We ran PET-OMAD-S (machine-learned potential) on AsHgSbSn (I212121) (remark: metallic, and in good metals electrons carry most of the heat; the lattice part leaves out scattering by electrons, so may be too high) and found that its lowest optical phonon at the zone centre (negative if imaginary) is 22.37 cm⁻¹, its mean lattice thermal conductivity at 300 K is 0.698 W/(m K) and its mean lattice thermal conductivity at 300 K with a single isotope of each element is 0.700 W/(m K). We ran DFT (r2SCAN) on As2SiTi6 (P-62m) and found that its shear modulus is 84.6 GPa, its Young's modulus is 213 GPa, its Poisson ratio is 0.26, its density is 5.41 g/cm³, its hydrostatic bulk modulus is 147 GPa and its universal anisotropy index is 0.05. When Ca2MnN3 (C2/c) is calculated with DFT (r2SCAN) (remark: without LO-TO splitting), the highest zone-center phonon frequency is 936 cm⁻¹. We ran DFT (r2SCAN) on BBaF2InO3 (P63/m) (300 K) and found that its lattice thermal conductivity is 1.3 W/(m K), its isotopically pure lattice thermal conductivity is 1.4 W/(m K), its lattice thermal conductivity in 100 nm grains is 1.2 W/(m K), its lattice thermal diffusivity is 0.58 mm²/s, its isochoric heat capacity is 2.32 MJ/(m³ K) and its heat capacity weighted anharmonic linewidth percent of frequency is 5.7. We ran DFT (r2SCAN) on ScP (P63/mmc) and found that its nearest neighbours (Sc–P) is 2.65 Å. When ordered Al2Sn0.5Si0.5Te (I-4) is calculated with hybrid DFT (HSE06), the theoretical smallest direct gap is 1.535 eV. When Ag3Ga2Al2 (C2/m) is calculated with DFT (r2SCAN), the resistivity times mean free path along worst axis is 19.5 ×10⁻¹⁶ Ω m². We ran DFT (r2SCAN) on Ta6Mn5Fe (Immm) and found that its elastic constant (C11) is 388 GPa, its elastic constant (C12) is 141 GPa, its elastic constant (C13) is 204 GPa, its elastic constant (C22) is 464 GPa, its elastic constant (C23) is 142 GPa and its elastic constant (C33) is 389 GPa. When ordered Zr1.5Ti0.5Rh (P4/mmm) is calculated with DFT (r2SCAN), the electrons per atom (filled shells, Zr 4d) is 3.0, the band centre from the Fermi level (filled shells, Zr 4d) is -2.34 eV, the electrons per atom (filled shells, Ti 3d) is 2.9, the band centre from the Fermi level (filled shells, Ti 3d) is -1.14 eV, the electrons per atom (filled shells, Rh 4d) is 8.3 and the band centre from the Fermi level (filled shells, Rh 4d) is -3.20 eV. When Rh4Zn2SnGe (P4/mmm) is calculated with hybrid DFT (HSE06), the theoretical band gap is 0.00 eV. We ran hybrid DFT (HSE06) on AsP2SeY4 (P2/m) (-0.75% (001) biaxial strain) and found that its volume is 23.1 Å³ per atom. We ran rVV10 on C12H4Cl4S4 (P21/c) (at 4 GPa) and found that its volume is 12.5 Å³ per atom. Experiment gives C12H4Cl4S4 (P21/c) at ambient pressure a volume of 14.94 Å³/atom (123 K, diffraction).